formula, space group, system, method, result, measured
manganese nitride (MnN), "I4/mmm, no. 139", +2% equibiaxial strain in (100), DFT (PBEsol), lattice constant c 4.120 Å; density 6.549 g/cm³; mean distance to the nearest neighbour 2.060 Å; shortest distance from N to its first shell of neighbours 2.060 Å; longest distance from N to its first shell of neighbours 2.060 Å; strain normal to the (100) plane -1.165 %, "unstrained MnN (I4/mmm): a = 2.994, c = 4.175 Å (synchrotron powder X-ray diffraction)"
copper zinc tin sulfide (Cu2ZnSnS4), "I-4, no. 82", +1.6% equibiaxial strain in (110), HSE06 hybrid DFT, lattice constant c 11.05 Å; density 4.430 g/cm³; mean distance to the nearest neighbour 2.358 Å; shortest distance from Sn to its first shell of neighbours 2.422 Å; longest distance from Sn to its first shell of neighbours 2.430 Å, "unstrained Cu2ZnSnS4 (kesterite, I-4): a = 5.435, c = 10.844 Å (neutron powder diffraction), density = 4.56 g/cm³"
TiNiSi4, P4/mmm, -1.6% biaxial strain in the (100) plane, r2SCAN meta-GGA, lattice constant c 6.794 Å; density 4.248 g/cm³; mean distance to the nearest neighbour 2.367 Å; shortest distance from Ni to its first shell of neighbours 2.315 Å; longest distance from Ni to its first shell of neighbours 2.327 Å; strain normal to the (100) plane 1.125 %, -